Ni3ZnN (Pm-3m) was studied in DFT-LDA, where its computed band gap equals 0.0 eV. Experimentally, Ni3ZnN (Pm-3m) has a band gap of 0 eV (perovskite, a metal, no gap). Within optB88-vdW, the (0001) surface of α-quartz GeO2 (P3221) (7.7 Å film) is found to have a computed band gap of 2.6 eV. Experiment gives bulk GeO2 (hexagonal, quartz type, P3121) a band gap of 6.6 eV. rhombohedral ScZnPO (R-3m, No. 166) was studied in r2SCAN+rVV10, where its computed band gap equals 0.8 eV. Within rev-vdW-DF2, Ge2STe (R3m) (+1% biaxial strain in the (0001) plane) is found to have a computed band gap of 0.6 eV. Ba2TiReO6 (Pmma) was studied in r2SCAN+U, where its computed band gap equals 0.7 eV. wurtzite CdTe (P63mc, No. 186) was studied in DFT (PBEsol), where its computed band gap equals 0.7 eV. In the lab, CdTe (P63mc) shows a band gap of 1.47 eV (film, UV-Vis absorption). trigonal Cs2LiRhBr6 (P-3m1, No. 164) was studied in HSE06 hybrid DFT, where its computed band gap equals 2.9 eV. orthorhombic HgCdSeTe (Pmm2, No. 25) was studied in DFT (PBEsol), where its computed band gap equals 0.0 eV. monoclinic Li3Ag9Au4Te8 (C2, No. 5) was studied in HSE06 hybrid DFT, where its computed band gap equals 0.7 eV. tetragonal RbIrSi (P4/nmm, No. 129) was studied in r2SCAN meta-GGA, where its computed band gap equals 0.0 eV. tetragonal SrAgCl (P4/nmm, No. 129) was studied in vdW-DF3-opt2, where its computed band gap equals 0.0 eV. tetragonal Hf5FeTe2 (I4/mcm, No. 140) (spin polarization neglected) was studied in r2SCAN+rVV10, where its computed band gap equals 0.0 eV. Within G0W0 with spin-orbit coupling, tetragonal HgCl (I4/mmm, No. 139) is found to have a computed band gap of 4.0 eV. Measurements on it find a band gap of 3.5 eV. Within r2SCAN+U, orthorhombic CrF2 (Pbca, No. 61) is found to have a computed band gap of 2.2 eV. Within HSE06 hybrid DFT, orthorhombic K2NiS2 (Cmc21, No. 36) is found to have a computed band gap of 2.6 eV. Within r2SCAN+rVV10, LiZnP (F-43m) (-2.25% uniaxial strain along [111], other dimensions held) is found to have a computed band gap of 1.4 eV. When unstrained LiZnP (F-43m) is measured, the band gap is 2.04 eV (direct). β-MoB2 (R-3m) was studied in DFT (PBEsol), where its computed band gap equals 0.0 eV. Experiment gives MoB2 (hexagonal, P6/mmm) a band gap of 0 eV (metallic, no gap). Within HSEsol, orthorhombic Li3BaAlTe4 (I222, No. 23) is found to have a computed band gap of 2.6 eV. B1 CaTe (+1% (001) biaxial strain) was studied in HSE06@PBE, where its computed band gap equals 2.4 eV. Experimentally, unstrained CaTe (Fm-3m) has an optical gap of 4.1 eV. Within HSE06 hybrid DFT, CdZnOF2 (Cc) is found to have a computed band gap of 2.4 eV. Within DFT (PBE), tetragonal Ti3TaRe2Pd2 (P4/nmm, No. 129) is found to have a computed band gap of 0.0 eV. monoclinic PtSBr (C2/m, No. 12) was studied in HSE06+D3, where its computed band gap equals 2.0 eV. Within r2SCANh, trigonal SrAlGeH (P-3m1, No. 164) is found to have a computed band gap of 0.9 eV. tetragonal MgOs (P4/mmm, No. 123) was studied in r2SCAN meta-GGA, where its computed band gap equals 0.0 eV.